First-principles data

compound & symmetry & system & functional & remark & result & experiment \\
\hline
K3ZrNb2O9 & P-3m1 & Sb substituting for Nb, 1 in 6 & hybrid DFT (HSE06) & - & ΔE$_{sub}$ 4.91 eV & - \\
VFe4 & Fmmm & (015) surface & DFT (r2SCAN) & - & work function φ 3.73 eV & - \\
SrHfRh & P4/nmm & - & DFT (r2SCAN) & - & imaginary part of the dielectric constant due to interband transitions at 0.5 eV 27; imaginary part of the dielectric constant due to interband transitions at 0.75 eV 23; imaginary part of the dielectric constant due to interband transitions at 1 eV 14; imaginary part of the dielectric constant due to interband transitions at 1.25 eV 18; imaginary part of the dielectric constant due to interband transitions at 1.5 eV 20; imaginary part of the dielectric constant due to interband transitions at 2 eV 16 & - \\
beta-Si$_{3}$N$_{4}$ & - & P$_{Si}$–Si$_{N}$ complex & hybrid DFT (HSE06) & P_Si–Si_N(-2) can rearrange into a lower defect; P_Si–Si_N can rearrange into a lower defect & complex binding energy (P$_{Si}$ (q = -1) + Si$_{N}$ (q = -1) → (P$_{Si}$–Si$_{N}$) (q = -2), positive if bound) 3.42 eV & - \\
Zr$_{3}$Ir$_{2}$PtZn$_{3}$ & P$\bar{6}$2m & - & DFT (r2SCAN) & - & heat of formation -0.80 eV per atom & - \\
Ca3MgPBiI2 & Pm & - & PET-MAD-S 1.6+D3(BJ) (machine-learned potential) & - & G$_{H}$ 18.95 GPa; Young's modulus (Voigt–Reuss–Hill average) 47.13 GPa; Poisson's ratio (Hill) 0.243; polycrystalline longitudinal sound velocity 3.621 km s⁻¹; transverse acoustic velocity v$_{T}$ in polycrystalline form 2.109 km s⁻¹; Debye temperature from elastic constants 221.5 K & - \\
MnNi$_{4}$ & Immm & - & DFT (r2SCAN) & - & Drude plasma frequency 6.07 eV; root-mean-square Fermi velocity 4.83 ×10⁵ m/s; resistivity–mean free path product (ρλ) 8.48 ×10⁻¹⁶ Ω m²; lowest plasma frequency ω$_{p}$ 5.55 eV; maximum plasma energy ħω_p 6.64 eV; electrical resistivity times electron mean free path (ρ·λ) for transport along the best axis 6.12 ×10⁻¹⁶ Ω m² & - \\
AgCNS & R3m & under uniaxial strain of +1.5% in the [1$\bar{1}$00] direction & DFT (LDA) & - & V/N 20.5 A^3/atom & unstrained AgCNS (C2/c): volume = 18.00 Å³/atom (293 K, diffraction) \\
Zr$_{4}$FeZn & P4/mcc & - & DFT (r2SCAN) & - & net spin moment 0.00 μ_B/atom & - \\
ordered WSe$_{0.5}$Te$_{1.5}$ & Pm & +2.25% isotropic strain within the (001) plane & HSE06+D3(BJ) & - & D(E) averaged from about 0.2 eV below to about 0.2 eV above E$_{F}$ 0.116 states/eV per atom & - \\
Cs$_{3}$Pb$_{2}$CuF$_{9}$ & C2/m & - & DFT (r2SCAN) & - & heat of formation -2.58 eV per atom & - \\
NaMo$_{6}$Br$_{13}$ & P$\bar{1}$ & - & r²SCAN+U+rVV10 & - & Mo 4d electron count per atom (filled states) 5.0; band center ε_4d − E$_{VBM}$ of occupied Mo states -2.20 eV; Br 4p electron count per atom (filled states) 5.3; band center ε_4p − E$_{VBM}$ of occupied Br states -2.64 eV & - \\
Sr2CuNiN2 & Pmmm & - & DFT (r2SCAN) & - & imaginary part of the dielectric constant due to interband transitions at 0.5 eV 1.9; imaginary part of the dielectric constant due to interband transitions at 0.75 eV 4.4; imaginary part of the dielectric constant due to interband transitions at 1 eV 3.2; imaginary part of the dielectric constant due to interband transitions at 1.25 eV 2.8; imaginary part of the dielectric constant due to interband transitions at 1.5 eV 4.1; imaginary part of the dielectric constant due to interband transitions at 2 eV 4.1 & - \\
Ta$_{10}$Si$_{6}$C & P$\bar{3}$1m & - & vdW-DF3-opt1 & doubtful: it includes the strain energy of another functional's geometry & heat of formation -0.62 eV per atom & - \\
Ba16Co15TiO48 & P-1 & - & r²SCAN+U & - & crystallographic density D$_{x}$ 6.02 g cm⁻³; energy above the convex hull of competing phases 8 meV per atom & - \\
Y$_{3}$Mg$_{3}$IrCuAu & P$\bar{6}$ & - & DFT (r2SCAN) & metallic, and in good metals electrons carry most of the heat & Pugh's ratio B/G 3.09; longitudinal sound velocity 3.97 km s⁻¹; S-wave velocity V$_{S}$ 1.89 km s⁻¹; average sound velocity 2.13 km s⁻¹; Debye temperature θ$_{D}$ 228 K; minimum lattice thermal conductivity 0.56 W/mK & - \\
Li$_{4}$CoH$_{6}$ & P4/mnc & - & DFT (r2SCAN) & - & width of the hyperbolic region 0.00 eV; average imaginary part of the interband relative permittivity (800–2500 nm) 7.6 & - \\
MnFe$_{3}$Ni$_{3}$ & R3m & Co$_{Ni}$ (site 1 of 3), 16.7% Co doping & DFT (r2SCAN) & - & D(E) averaged from about 0.4 eV below to about 0.4 eV above E$_{F}$ 0.977 states/eV per atom; spin polarization ratio near the Fermi energy -39.47 %; net spin magnetic moment per cell 26.2 μB; largest single-site spin moment (m$_{max}$) 2.711 μB & - \\
Y$_{4}$ZnGa$_{3}$ & Imm2 & - & DFT (r2SCAN) & - & Drude plasma frequency 2.75 eV; root-mean-square Fermi velocity 3.44 ×10⁵ m/s; resistivity–mean free path product (ρλ) 23.8 ×10⁻¹⁶ Ω m²; lowest plasma frequency ω$_{p}$ 1.46 eV; maximum plasma energy ħω_p 3.87 eV; electrical resistivity times electron mean free path (ρ·λ) for transport along the best axis 12.7 ×10⁻¹⁶ Ω m² & - \\
NaAgCa$_{2}$Br$_{6}$ & R3 & - & r²SCAN+rVV10 shifted to the HSE06 gap & - & direct absorption edge (α = 1 μm⁻¹) 5.35 eV; theoretical absorption onset relative to the band gap 0.71 eV; direct absorption edge (α = 10 μm⁻¹) 5.94 eV; α$_{dir}$(589 nm) 0.00 per μm; ideal solar cell efficiency for a 0.5 μm thick absorber with direct absorption only 0.0 % & - \\
K2PaNpO6 & Fm-3m & - & DFT (r2SCAN) & - & V/N 16.1 A^3/atom & - \\
Gd$_{2}$MgCrO$_{6}$ & P$\bar{1}$ & - & r²SCAN+U & - & effective electron mass in the a direction 1.4 mₑ; m$_{e}$* (12° from c*) 6.0 mₑ; conduction-band effective mass at 24° from [01$\bar{1}$] 40 mₑ & - \\
(100)-oriented ordered Hg$_{0.5}$Zn$_{0.5}$Se surface & Pna2$_{1}$ & outermost layer HgZnSe$_{2}$, subsurface HgZnSe$_{2}$, from the bulk band edges & hybrid DFT (HSE06) & - & CBM depth below vacuum 4.96 eV & - \\
LaScMnGe$_{2}$ & I$\bar{4}$m2 & - & DFT (r2SCAN) & - & modulus of elasticity in shear 55.7 GPa; E-modulus 135 GPa; lateral contraction ratio ν 0.21; crystallographic density D$_{x}$ 5.85 g cm⁻³; bulk modulus 77.0 GPa; universal elastic anisotropy (A$_{U}$) 0.05 & - \\
BaIr$_{2}$GeP & I4mm & - & DFT (r2SCAN) & - & heat of formation -0.88 eV per atom & - \\
ZrMnRh$_{4}$Zn$_{2}$ & P4/mmm & - & DFT (r2SCAN) & - & Fermi-level DOS projected onto Zr 4d orbitals (per eV per Zr atom) 0.24; Fermi-level DOS projected onto Mn 3d orbitals (per eV per Mn atom) 0.35; Fermi-level DOS projected onto Rh 4d orbitals (per eV per Rh atom) 0.61; Fermi-level DOS projected onto Zn 3d orbitals (per eV per Zn atom) 0.008 & - \\
ZrNi2Ga on In2AsP(110) & - & - & r²SCAN with HSE06 band edges & this method failed its lab check & Schottky barrier height for electrons -0.16 eV; Schottky barrier height for holes 0.91 eV & - \\
ZnInGaO$_{4}$ & R3m & V$_{O}$, 3a (0, 0, 0.36), allowed μ$_{i}$ giving the lowest defect ΔH$_{f}$ & r²SCAN with HSE06 band edges & further charges may be stable & E$_{f}$(q = +2, E$_{F}$ = E$_{VBM}$) -3.92 eV; E$_{f}$(q = +1, E$_{F}$ = E$_{VBM}$) -1.06 eV; E$_{f}$(q = 0, E$_{F}$ = E$_{VBM}$) 1.44 eV & - \\
Sc$_{3}$Au$_{2}$Al$_{3}$ & P$\bar{6}$2m & - & DFT (r2SCAN) & - & principal component of the electric field gradient at the scandium site 2.52 ×10²¹ V/m²; η of the EFG at Sc 0.75; magnitude of C$_{Q}$(Sc) 13.4 MHz; highest nuclear quadrupole resonance frequency of scandium 2.70 MHz; principal component of the electric field gradient at the aluminum site -1.94 ×10²¹ V/m²; η of the EFG at Al 0.48 & - \\
ordered Sr$_{0.5}$Ca$_{0.5}$S & R$\bar{3}$m & +1% isotropic strain within the (10$\bar{1}$0) plane & AM05 & - & strain energy 1.667 meV per atom; half-trace of the in-plane stress tensor (compression negative) 1.063 GPa & - \\
GaN(10$\bar{1}$0) contacted by ErPt$_{3}$ & - & - & r²SCAN with HSE06 band edges & this method failed its lab check; 4f levels left out & Schottky barrier height for electrons 1.09 eV; Schottky barrier height for holes 2.06 eV & - \\
largely disordered HfNi/amorphous ZrO$_{2}$ stack, interfacial oxygen 2 nm⁻² & - & - & DFT (r2SCAN) & a learned potential made the glass; this method failed its lab check & EWF 3.492 eV & - \\